orthorhombic zinc monoarsenide, P = 4 GPa
functional: DFT (r2SCAN)
lowest optical phonon at the zone centre (negative if imaginary): 55.38 cm⁻¹
mean lattice thermal conductivity at 300 K: 4.252 W/(m K)
mean lattice thermal conductivity at 300 K with a single isotope of each element: 4.278 W/(m K)
measured: ZnAs (Pbca) at ambient pressure: thermal conductivity = 2 W/(m K) (295 K, total conductivity measured at 2-400 K)